DFT results

When laitakarite (Bi4Se3) (-4.5% axial strain in the [1-100] direction) is calculated with GFN1-xTB (tight binding), the volume is 27.2 Å³ per atom. Experimentally, unstrained Bi4Se3 (R-3m) has a volume of 30.08 Å³/atom (diffraction).

We ran r2SCAN+U on EuV(PO4)2 [C2/m] and found that its net spin moment is 0.67 Bohr magnetons per atom.

When Ba2AgZrSe5 [Cmc21] is calculated with r2SCAN+rVV10, the Ag 4d partial density of states at the Fermi level per eV per Ag atom is 0.43, the Ba 5d partial density of states at the Fermi level per eV per Ba atom is 0.052, the Zr 4d partial density of states at the Fermi level per eV per Zr atom is 0.12 and the Se 4p partial density of states at the Fermi level per eV per Se atom is 0.53.

When ScSnSe3 [Cmc21] is calculated with r2SCAN with spin–orbit coupling (remark: The undoped crystal's own electrons and holes change the coefficient by 10 μV/K or more up to 10²¹ per cm³ at 300 K, up to 10²¹ at 600 K and up to 10²¹ at 900 K, and the second set's often at heavier doping and lower temperature too. Those values, of which some even have their sign reversed, hang on the overlap, and on giving electrons and holes the same relaxation time. r2SCAN can close a real gap. HSE06 gives these bands no gap), the n_i at 300 K is 1.7e+21 cm⁻³, the n_i at 600 K is 1.7e+21 cm⁻³ and the n_i at 900 K is 1.7e+21 cm⁻³.

We ran DFT (r2SCAN) on CeNiB4 [I4/mmm] and found that its resistivity–mean free path product along the worst axis is 20.1 ×10⁻¹⁶ Ω m².

When Ba5La3S8 [R-3m, No. 166] is calculated with r2SCAN+rVV10, the wavelength of the dip in reflectivity is 560 nm and the reflectivity at the bottom of the spectral dip is 5 %.

When Ag4In [Fdd2] is calculated with DFT (r2SCAN), the CIELAB lightness L* is 90, the CIELAB a* is -1, the CIELAB b* (+ yellow, − blue) is 2 and the C* value in CIELAB color space is 3.

When a native Ga interstitial next to substitutional Al on the Ga site in GaN is calculated with hybrid DFT (HSE06) (remark: Al_Ga–Ga_i(+3) has rearranged away from the named sites; the host may rearrange around Al_Ga–Ga_i(+1)), the charge-state transition level (3+/+) referenced to the VBM is 2.24 eV and the charge-state transition level (3+/+) under the CBM is 0.96 eV.